First-principles data

| formula | symmetry | case | method | computed E_gap [eV] | measured |
|---|---|---|---|---|---|
| Mg₃NbN₃ | Cmcm, #63 | - | HSE | 0.3 | - |
| In₂U₃Se₆ | C2/m, #12 | - | r2SCAN+rVV10 | 0.0 | - |
| CsRb2LiO2 | Pnnm | - | HSE | 3.0 | - |
| BiF₃ (bismuth trifluoride) | P6₃/mmc, #194 | at 2.5 GPa | r²SCAN | 5.9 | - |
| ZnCoSe2 | P-4m2 | - | HSE | 2.5 | - |
| CaMgCrO4F | C2/c | - | HSE | 2.5 | - |
| double perovskite LiLa₂NbO₆ | - | -0.5% uniaxial strain along [001] | HSE | 5.1 | - |
| Ba5Ag6C32 | C2/m | - | r2SCAN+rVV10 | 0.0 | - |
| Ag₅In | C2/m, #12 | - | HSE | 0.0 | - |
| TlGaTe₂ (thallium gallium telluride) | I4/mcm, #140 | - | HSE06 with spin-orbit coupling | 0.7 | band gap = 0.84 eV (thermal gap from electrical transport) |
| MgCuP | F4̄3m, #216 | - | HSE | 1.6 | - |
| Zn₂Se₃O₈ | C2/c, #15 | - | HSE | 5.3 | - |